Computed values

According to r²SCAN, Sc2ZnGa3 intermetallic [No. 156] has a plasma frequency of 3.25 eV, a root mean square (RMS) electron velocity on the Fermi surface of 4.04 ×10⁵ m/s, a ρ_0λ product of 20.2 ×10⁻¹⁶ Ω m², a lowest Drude plasma frequency of 1.72 eV, a largest principal value of ω_p of 3.79 eV and a ρ × λ (best axis) of 15.5 ×10⁻¹⁶ Ω m².
At the r²SCAN level, Rh2VIn intermetallic [No. 139] shows an electric field gradient V_zz at In of 0.32 ×10²¹ V/m², a η of the EFG at In of 0.80, a modulus of the indium nuclear quadrupole coupling e²Qq/h of 6.06 MHz and a highest-frequency In NQR line of 0.956 MHz.
According to HSE, YAgSn [P-62m] has a calculated energy gap including spin-orbit interaction of 0.00 eV.
At the r2SCAN+rVV10 level, I4/mmm Y2BiO2(101) on a P63mc AlN(11-20) substrate shows a smallest cross-interface atomic separation of 1.76 Å and an interfacial dipole shift of -1.58 eV.
At the r²SCAN level, the 193Ir Mössbauer spectrum of Y3RhIr2ZnIn2 [No. 38] shows an Ir Mössbauer shift δ (w.r.t. Ir metal) of 1.63 mm/s.
According to SevenNet-l3i5 (machine-learned potential), SrPtSn intermetallic [No. 129] has a volume of 28.1 Å3/atom. Experiment gives SrPtSn (Pnma) a volume of 23.97 Å³/atom (diffraction).
According to r²SCAN, Zr11Co4Al9 intermetallic [No. 65] has a magnetic moment of 0.00 μB/atom.
At the r2SCAN+rVV10 level, CsNi(SCN)3 [No. 14] shows a shear modulus G of 9 GPa and a Young modulus of 23 GPa.
At the r²SCAN level, NbRu6In5 intermetallic [No. 65] shows an electric field gradient V_zz at Nb of 0.79 ×10²¹ V/m², a η of the EFG at Nb of 0.23, a modulus of the niobium nuclear quadrupole coupling e²Qq/h of 6.13 MHz and a highest-frequency Nb NQR line of 1.02 MHz.
According to GGA-PBEsol, the yttrium tantalum nitride YTaN2 [No. 62] has a bulk modulus of 239 GPa.
At the r2SCAN + SOC level, holes in Ga5O7(OH) [No. 186] shows a Seebeck coefficient α for a doping density of 1e+18/cm³ at 300 K of 727 μV K⁻¹, a Seebeck coefficient α for a doping density of 1e+19/cm³ at 300 K of 529 μV K⁻¹, a Seebeck coefficient α for a doping density of 1e+20/cm³ at 300 K of 332 μV K⁻¹ and a Seebeck coefficient α for a doping density of 1e+21/cm³ at 300 K of 149 μV K⁻¹.
At the r²SCAN level, Sc4Co3Ga16 intermetallic [No. 123] shows a color coordinate L* of 80, a CIE a* of -1, a CIELAB b* of 2 and a C* of 2.
According to r²SCAN, the cadmium oxide CdO [No. 223] has an average net Bader charge per Cd atom of 1.21 e and an average net Bader charge per O atom of -1.21 e.
According to r²SCAN, the titanium molybdenum germanide TiMoGe [No. 59] has a ratio of absorption cross-section to particle volume for a small sphere suspended in water at wavelengths of 400 to 700 nm of 11 μm²/μm³ and a ratio of absorption cross-section to particle volume for a small sphere suspended in water at wavelengths of 700 to 1350 nm of 4.2 μm²/μm³.
At the r2SCAN+rVV10 level, Im-3m Cr(100) on I-42d AgGaS2(101) shows a smallest cross-interface atomic separation of 2.32 Å and an interfacial dipole shift of -1.10 eV.
At the r2SCAN+rVV10 level, Fm-3m Pt(111) on a P6/mmm YCo5(0001) substrate shows a work of separation of 5.35 J/m², a smallest cross-interface atomic separation of 2.54 Å and a contact potential V_c of 1.27 eV.
According to r2SCAN with HSE06 band edges, an O vacancy in Sr3P6O6N8 [No. 147] (in equilibrium with the phases into which the crystal would decompose) (remark: further charges may be stable) has a ΔE_f(q = +2) with the Fermi energy at the VBM of -0.71 eV, a ΔE_f(q = +1) with the Fermi energy at the VBM of -0.09 eV and a ΔE_f(q = 0) with the Fermi energy at the VBM of 1.10 eV.
According to r²SCAN, the indium gallium nitride InGa3N4 [No. 8] has a heat capacity per unit mass at 300 K of 0.385 kJ/(kg K).
At the r2SCAN+rVV10 level, the thallium uranium zirconium selenide Tl2U2ZrSe6 [No. 12] shows a Fermi-level DOS including spin-orbit effects of 0.09 per eV per atom.
At the r2SCAN with HSE06 band edges level, a F vacancy in calcium zirconium fluoride CaZr2F10 [No. 15] (site 4e at 0 0.32 0.25) shows a transition level ε(1+/0) measured from the VBM of 6.75 eV, a transition level ε(1+/0) measured down from the CBM of 1.44 eV, a transition level ε(0/1-) measured from the VBM of 7.94 eV and a transition level ε(0/1-) measured down from the CBM of 0.25 eV.
According to HSE, MnCm6Si2S14 [P3] has a calculated smallest valence-to-conduction band separation at the same k-point of 2.64 eV and a calculated energy gap including spin-orbit interaction of 2.55 eV.
At the r²SCAN level, CsRbBi2O4 [C2] shows an energy above the convex hull of 8 meV per atom, a cohesive energy of 3.62 eV atom⁻¹, a density of 6.29 g/cm^3 and a DFT+SOC formation energy of -1.363 eV atom⁻¹.
According to HSE, monoclinic Rb2MoO4 has a calculated smallest valence-to-conduction band separation at the same k-point of 6.10 eV and a calculated energy gap including spin-orbit interaction of 5.97 eV.
According to r²SCAN, Mg8RuGa2 intermetallic [No. 12] has a bare intraband plasma frequency ħω_p of 4.45 eV, a smallest principal value of unscreened ħω_p of 4.10 eV, a ħω of the lowest plasmon of 12.62 eV, a plasmonic figure of merit −ε′/ε″ at 633 nm of 0.20, a percentage of solar radiation absorbed by an opaque slab of 34 % and a T_vis of a 10 nm film of 16 %.
At the r²SCAN level, a neutral Er vacancy in erbium platinum silicide ErPt2Si2 [No. 129] (Er-rich) shows a formation energy of the unrelaxed defect of 4.34 eV and a change in total magnetic moment excluding 4f moments of 0.0 μ_B.
According to r²SCAN, Gd2OsAg intermetallic [No. 225] has a bulk modulus of 101 GPa.
At the r2SCAN with HSE06 band edges level, antisite N on the Sb sublattice in wurtzite-derived Mg2SbN3 [No. 36] (in equilibrium with the phases into which the crystal would decompose) shows a ΔE_f(q = +1) with the Fermi energy at the VBM of 3.52 eV, a ΔE_f(q = 0) with the Fermi energy at the VBM of 4.58 eV, a ΔE_f(q = -1) with the Fermi energy at the VBM of 7.54 eV and a ΔE_f(q = -2) with the Fermi energy at the VBM of 9.94 eV.
At the r2SCAN with HSE06 band edges level, an Y vacancy in tetragonal YOF shows a transition level ε(3+/2+) measured from the VBM of 0.74 eV, a transition level ε(3+/2+) measured down from the CBM of 5.89 eV, a transition level ε(2-/3-) measured from the VBM of 2.29 eV and a transition level ε(2-/3-) measured down from the CBM of 4.34 eV.
At the M06 level, the indium aluminum gallium selenide In2AlGaSe6 [No. 160] (1 + 1 superlattice) shows a calculated bandgap energy of 2.05 eV.
According to r²SCAN, BaPt2Au4 intermetallic [No. 139] has an average Bader volume per Ba atom of 21.4 Å^3, an average Bader volume per Pt atom of 19.2 Å^3 and an average Bader volume per Au atom of 19.7 Å^3.
According to r²SCAN, Y5PtAg2 intermetallic [No. 55] has a bare intraband plasma frequency ħω_p of 2.21 eV, a smallest principal value of unscreened ħω_p of 1.57 eV, a ħω of the lowest plasmon of 12.06 eV, a plasmonic figure of merit −ε′/ε″ at 633 nm of 0.34, a percentage of solar radiation absorbed by an opaque slab of 44 % and a T_vis of a 10 nm film of 36 %.
According to r2SCAN+rVV10, the cesium rubidium europium antimonide CsRbEu2Sb2 [No. 99] has a ΔE_f of -0.94 eV atom⁻¹.